Calculated properties

compound & symmetry & system & expt. & theory & remark & result \\
\hline
Ba$_2$OTe & P3$_1$21 & - & - & HSE06 & - & net magnetic moment μ 0.00 μB per atom \\
Lu$_2$NiCoO$_6$ & P2$_1$/c & - & - & r2SCAN+U & - & mean atomic volume 10.3 Å^3/atom \\
CsBi(SO$_4$)$_2$ & R$\bar{3}$ & - & - & r2SCAN+rVV10 & - & net magnetic moment μ 0.00 μB per atom \\
LiTaSiO5 & P21/c & - & - & r2SCAN+rVV10 & - & mass density 5.19 g/cm^3; decomposition energy ΔE$_d$ (compound minus competing phases) -4 meV/atom; cohesive energy 6.64 eV/atom \\
ThCoGe & P4/nmm & - & - & r²SCAN & - & maximum on-site magnetic moment 1.17 μ_B; μ$_{0M}$ 0.24 T; magnitude of the spin polarization at the Fermi level 41 %; energetic preference for ferromagnetism over the lowest-lying alternative ordering 47 meV per magnetic atom \\
ZnIBr3 & Fddd & - & - & G0W0 with the Bethe-Salpeter equation (from r2SCAN) & - & calculated G0W0+BSE optical gap 2.44 eV; energy of the lowest-lying direct excitonic state at the G₀W₀+BSE level 2.44 eV; calculated excitonic binding energy entering the optical bandgap 0.94 eV \\
CsMn$_2$As$_2$ & I4/mmm & - & - & r²SCAN & - & calculated bandgap energy 0.00 eV \\
tetragonal PbTiO$_3$ & - & pressure: 5 GPa & PbTiO3 (P4mm) at ambient pressure: Young's modulus 81 GPa (298 K); PbTiO3 (perovskite, P4mm) at ambient pressure: C11 235 GPa (300 K, Brillouin scattering), C12 97 GPa (300 K, Brillouin scattering); PbTiO3 (tetragonal, P4mm) at ambient pressure: C13 70 GPa & PBEsol & - & arithmetic mean of the Voigt and Reuss shear moduli 72.78 GPa; modulus of elasticity (Hill average) 188.2 GPa; second-order elastic constant C$_{11}$ 315.1 GPa; second-order elastic constant C$_{12}$ 127.6 GPa; second-order elastic constant C$_{13}$ 106.8 GPa \\
AlBNP & P3m1 & (0001) in-plane biaxial strain of +2.4% & - & PBEsol & - & ε$_⊥$ (normal to the (0001) plane) -0.731 % \\
MgMnCl$_4$ & P2/m & double counting: following, kelvin: 600 & - & PBEsol+DMFT at 600 K & - & spectral weight on magnetic ions normalised to the total at the poorer edge of the DMFT energy gap, assigned 0 if there is no gap or a broad band sets it 48 %; average long-lived magnetic moment of the Mn atoms from DMFT 4.9 μ_B \\
(H$_3$O)BF$_4$ & R3 & - & - & r2SCAN+rVV10 & - & mass density 1.77 g/cm^3; decomposition energy ΔE$_d$ (compound minus competing phases) 34 meV/atom; cohesive energy 4.33 eV/atom \\
AlB$_3$N$_4$ & P$\bar{4}$3m & - & - & PET-OMAD-S (machine-learned potential) & - & arithmetic mean of the Voigt and Reuss shear moduli 228.2 GPa; modulus of elasticity (Hill average) 547.3 GPa; highest Gamma-point phonon wavenumber of the calculated cell 1035 cm-1; mixing energy relative to BN and AlN in the F$\bar{4}$3m structure 299.6 meV/atom; ν$_{VRH}$ 0.200; estimated Vickers hardness (empirical correlation) 34.45 GPa \\
NiAl & R$\bar{3}$m & same cell size and shape as AgAl & - & PBEsol & - & average nearest-neighbour interatomic distance 2.492 Å; mean distance d$_{avg}$ of the 12 nearest atoms from the Ni site 2.736 Å \\
CuTaS$_3$ & Pnma & - & - & r2SCAN+rVV10 & - & mass density 5.58 g/cm^3; decomposition energy ΔE$_d$ (compound minus competing phases) 49 meV/atom; cohesive energy 5.21 eV/atom \\
fluorite-type LuH2 & Fm-3m & - & resistivity 9.3 μΩ cm (cubic fluorite, 295 K, four-probe resistivity) & PBEsol & - & intrinsic resistivity at 300 K 11.8 μΩ-cm \\
La$_2$MgZrO$_6$ & C2/m & - & - & r²SCAN & the crystal is unstable & energy released on reaction with ice 1.06 eV per molecule \\